Calculations on BaAu$_{4}$Al$_{8}$Si (barium gold aluminum silicide) (P4mm) with r2SCAN meta-GGA yield a CIE L* of 68, an a* coordinate in CIELAB color space of 5, a color parameter b* of -12 and a C*$_{ab}$ of 13.
Calculations on intermetallic Sr$_{2}$Au$_{5}$Zn$_{5}$ (Pmmm) with r2SCAN meta-GGA yield a formation energy from the elements of -0.48 eV atom⁻¹.
With MACE-MPA-0 (machine-learned potential), we obtain for LaAg$_{2}$GaS$_{4}$ (lanthanum silver gallium sulfide) (I$\bar{4}$) a wavenumber of the lowest-lying optical phonon at the Brillouin zone centre (negative if imaginary) of 27.29 cm⁻¹.
Calculations on intermetallic Co$_{3}$Ni (Pm$\bar{3}$m) with PBEsol+DMFT at 600 K with a fixed double counting yield a smaller of the magnetic-ion shares of the valence and conduction band edge states in DMFT, taken as 0 when no gap exists or a wide band sets it of 0.00 %.
With r2SCAN with spin–orbit coupling, we obtain for SrS3 (P-421m) an intrinsic Seebeck coefficient at 900 K of -445 μV K⁻¹.
Calculations on a P dopant on a S site in Ba$_{2}$TiS$_{4}$ (barium titanium sulfide) (Pnma) (4c lattice site at (0.19, 0.25, 0.4) in reduced coordinates) with r2SCAN+rVV10 with HSE06 band edges yield a full width at half maximum of the emission band at 300 K for electron capture at charge 0 of 0.41 eV.
Calculations on a (110)-oriented surface of HfSnO$_{4}$ (hafnium tin oxide) (Cmmm) (O-terminated, with Sn beneath, from the bulk band edges) with r2SCAN meta-GGA yield a surface ionization energy of 8.41 eV.
Calculations on V11Al (Immm) with r2SCAN meta-GGA yield a rigidity modulus of 45.6 GPa, a Young's modulus of 124 GPa, a negative ratio of transverse to axial strain of 0.36, a mass per unit volume of 5.94 g/cm3, a bulk modulus of 142 GPa and a universal anisotropy of 0.18.
With r2SCAN+U+rVV10, we obtain for NaPb$_{2}$MnCl$_{8}$ (sodium lead manganese chloride) (P2/m) a bandgap calculated with spin–orbit coupling (SOC) of 0.00 eV.
Calculations on a Nb dopant on a Se site (site 2 of 2) in epsilon-InSe (site fraction 1/16) with r2SCAN+rVV10 yield a unit-cell edge length a of 4.034 Å, a unit-cell parameter c of 16.20 Å, a mean distance between the dopant and its 3 nearest neighbours of 2.700 Å and a change in average atomic volume of -3.063 %.
With r2SCAN with HSE06 band edges, we obtain for an O-site vacancy in KAu(IO$_{3}$)$_{4}$ (C2) (4c lattice site at (0.03, 0.43, 0.2) in reduced coordinates) (remark: further charges may be stable) a full width at half maximum of the emission band at 300 K for electron capture at charge +1 of 0.56 eV.
With MACE-MPA-0 (machine-learned potential), we obtain for ScTl$_{2}$InCl$_{6}$ (scandium thallium indium chloride) (R3) a wavenumber of the lowest-lying optical phonon at the Brillouin zone centre (negative if imaginary) of 32.21 cm⁻¹.
Calculations on Fr$_{2}$TlInF$_{6}$ (francium thallium indium fluoride) (Fm$\bar{3}$m) with r2SCAN meta-GGA yield an energy above the ground-state hull of 0.0 meV per atom, a mass per unit volume of 6.77 g/cm3 and an energy of formation including the spin-orbit interaction of -2.728 eV atom⁻¹.
Calculations on In$_{5}$As$_{3}$S$_{3}$ (Pmm2) with r2SCAN+rVV10 yield an electron density-of-states effective mass of 0.11 m_e, a N$_{c}$ at 300 K of 9e+17 cm⁻³, an energy difference between the first and second conduction bands of 1.33 eV, a hole effective mass of 0.29 m_e, an effective hole mass for density of states calculations of 0.93 m_e and an effective density of states at the valence band edge at 300 K of 2.3e+19 cm⁻³.
Calculations on intermetallic MgTi$_{2}$Pt$_{3}$ (P4/mmm) with r2SCAN meta-GGA yield a volume-normalized absorption cross section of a small nanosphere in water (400–700 nm) of 17 μm²/μm³ and a volume-normalized absorption cross section of a small nanosphere in water (700–1350 nm) of 4.0 μm²/μm³.
Calculations on a (001)-oriented surface of MgB$_{2}$S$_{4}$O$_{16}$ (C2/c) (O-terminated, with SO beneath, from the bulk band edges) with r2SCAN meta-GGA yield a surface electron affinity (EA) of 2.47 eV.
Calculations on intermetallic PdPt$_{2}$Sn$_{4}$ (R$\bar{3}$m) with r2SCAN meta-GGA yield a formation energy from the elements of -0.50 eV atom⁻¹.
With r2SCAN+rVV10, we obtain for Na$_{2}$O (111) (Fm$\bar{3}$m) on top of Na$_{2}$HgO$_{2}$ (001) (I4/mmm) a work of separation per unit area of 0.551 J m-2, a minimum distance across the interface d$_{min}$ of 2.31 Å and an interface dipole potential of -0.169 eV.
Calculations on Y$_{2}$S$_{2}$Te (P$\bar{3}$m1) with PBEsol+SOC yield an electron effective mass m* of 0.60 m_e.
With r2SCAN meta-GGA, we obtain for intermetallic YZr$_{2}$Ir$_{3}$ (P4/mmm) an avg. Bader charge (Y) of 1.68 e, an avg. Bader charge (Zr) of 1.76 e and an avg. Bader charge (Ir) of -1.73 e.
In the lab, LaCu3Cr4O12 (Im-3) shows an ordered moment of 1.6 μB (for Cr, 5 K, neutron powder diffraction). With r2SCAN meta-GGA, we obtain for A-site-ordered perovskite LaCu$_{3}$Cr$_{4}$O$_{12}$ a maximum local magnetic moment of 2.11 Bohr magnetons, a saturation magnetization of 0.00 T and an energy of the lowest non-ferromagnetic order relative to the ferromagnetic state of -158 meV per magnetic atom.
With r2SCAN meta-GGA, we obtain for MgCd$_{2}$P$_{2}$ (magnesium cadmium phosphide) (P$\bar{3}$m1) an electron density-of-states effective mass of 0.81 m_e, a N$_{c}$ at 300 K of 1.8e+19 cm⁻³, an energy difference between the first and second conduction bands of 1.36 eV, a hole effective mass of 0.55 m_e, an effective hole mass for density of states calculations of 1.6 m_e and an effective density of states at the valence band edge at 300 K of 5.1e+19 cm⁻³.
Calculations on C$_{9}$H$_{8}$MnO$_{8}$ (P$\bar{1}$) with r2SCAN+rVV10 yield an elastic stiffness C45 of -3.5 GPa, an elastic stiffness C46 of 0.3 GPa and an elastic stiffness C56 of 1.7 GPa.
Calculations on Nb$_{2}$Ti$_{2}$GeSi (P4mm) with GGA-PBEsol yield an average volume per atom of 15.7 Å^3/atom.
Calculations on a (111)-oriented surface of La$_{2}$CuGe$_{6}$ (lanthanum copper germanide) (Amm2) with r2SCAN meta-GGA yield a surface energy σ of 0.81 J m-2.
Calculations on intermetallic Ta$_{2}$NbGa$_{2}$ (P4/mbm) (at the lattice parameters of Ta$_{2}$NbSi$_{2}$) with r2SCAN meta-GGA yield a wavenumber of the lowest-lying optical phonon at the Brillouin zone centre (negative if imaginary) of 91.55 cm⁻¹.
With r2SCAN meta-GGA, we obtain for AgZrF$_{6}$ (silver zirconium fluoride) (P$\bar{1}$) an average volume per atom of 15.5 Å^3/atom.
Calculations on Ba$_{3}$Al$_{2}$Ge$_{2}$ (barium aluminum germanide) (Immm) with r2SCAN meta-GGA yield an orbital-resolved DOS at E$_{F}$ for Ba 5d (eV⁻¹ per Ba atom) of 0.55, an orbital-resolved DOS at E$_{F}$ for Al 3p (eV⁻¹ per Al atom) of 0.25, an orbital-resolved DOS at E$_{F}$ for Ge 4s (eV⁻¹ per Ge atom) of 0.007 and an orbital-resolved DOS at E$_{F}$ for Ge 4p (eV⁻¹ per Ge atom) of 0.14.
With r2SCAN meta-GGA, we obtain for cristobalite-type BPO4 (I-4) (at 12 GPa) a calculated minimum direct band gap of 9.576 eV.
Calculations on Rb$_{2}$LaPmSe$_{4}$ (rubidium lanthanum promethium selenide) (P2/m) with r2SCAN+rVV10 shifted to the HSE06 gap yield a static index of refraction (electronic only) of 2.26, a high-frequency dielectric constant ε$_{∞}$ of 5.09, an index of refraction at 589 nm of 2.41, a birefringence Δn at long wavelengths of 0.120, a 589 nm birefringence of 0.165 and an Abbe's number of 10.
With r2SCAN meta-GGA, we obtain for monoclinic Cr3Se4 (C2/m) an elastic stiffness C11 of 109 GPa, an elastic stiffness C12 of 39.0 GPa, an elastic stiffness C13 of 44.5 GPa, an elastic stiffness C22 of 134 GPa, an elastic stiffness C23 of 52.2 GPa and an elastic stiffness C33 of 119 GPa.
With HSE06 hybrid DFT, we obtain for V$_{2}$GaC MAX phase (uniaxial ε_[11$\bar{2}$0] = +3.6%, ε$_{⊥}$ = 0) a wavenumber of the lowest-lying optical phonon at the Brillouin zone centre (negative if imaginary) of 95.89 cm⁻¹.